Calculated properties

Compound & Space group & System & Functional & Remark & Result & expt. \\
\hline
Th6InAlC2 & Fm-3m & - & DFT (r2SCAN) & - & E$_{f}$ -0.33 eV per atom & - \\
Be(BF$_{4}$)F & Cc & - & r²SCAN+rVV10 & - & lowest optical phonon frequency at Γ 56 cm^-1; top of the phonon spectrum at Γ with the LO–TO correction applied 1388 cm^-1 & - \\
Li$_{4}$MoO$_{5}$ & P$\bar{1}$ & - & DFT (r2SCAN) & - & volume per atom 8.8 Å³ per atom & volume = 8.91 Å³/atom (diffraction) \\
NaCu$_{2}$Ti$_{2}$Te$_{4}$ & R3m & - & DFT (r2SCAN) & - & magnetic moment 0.33 μB/atom & - \\
cubic strontium titanium oxide & - & - & DFT-PBEsol & - & relative permittivity ε$_{r}$ (electronic contribution, averaged over directions) 6.357 & electronic permittivity = 5.2 (perovskite) \\
Ca$_{3}$PtO$_{4}$ & Immm & - & r²SCAN+rVV10 & - & density 5.95 g/cm3; energy above the convex hull of competing phases 37 meV/atom; E$_{coh}$ 5.62 eV per atom & - \\
RbAgBr2 & Cmcm & - & r²SCAN+rVV10 & - & magnetic moment 0.00 μB/atom & - \\
NaCuTe & P6$_{3}$/mmc & - & r²SCAN+rVV10 & - & density 5.10 g/cm3; energy above the convex hull of competing phases 24 meV/atom; E$_{coh}$ 3.16 eV per atom & - \\
1T-tantalum(IV) sulfide & P$\bar{3}$m1 & sheet, 2-layer stack & r²SCAN+D3(BJ) & - & cleaving energy 0.48 J/m² & - \\
sodium holmium tetrafluoride & P3 & - & hybrid DFT (HSE06) & 4f levels left out & computed minimum direct band gap 9.78 eV & - \\
hcp Ag & P63/mmc & -0.5% biaxial strain in the (0001) plane & GFN1-xTB (tight binding) & - & lowest ω$_{opt}$(Γ) (< 0 if imaginary) 63.45 cm^-1 & - \\
γ-vanadium dihydride & Fm$\bar{3}$m & -1.5% biaxial (001) strain at constant perpendicular cell length & DFT-PBE & - & computed bandgap 0.00 eV & - \\
Mn$_{2}$Ni$_{12}$P$_{7}$ & P$\bar{6}$ & - & DFT (r2SCAN) & - & volume per atom 11.6 Å³ per atom & - \\
CuCd$_{4}$PS$_{3}$ & P3m1 & - & hybrid DFT (HSE06) & - & volume per atom 23.4 Å³ per atom & - \\
AsPO$_{4}$ & P1 & - & hybrid DFT (HSE06) & - & computed minimum direct band gap 5.79 eV; density 3.41 g/cm3 & - \\
Zn2SeCl2 & I-4m2 & - & r²SCAN+D4 & - & E$_{exfol}$ 10.9 meV/Å^2 & - \\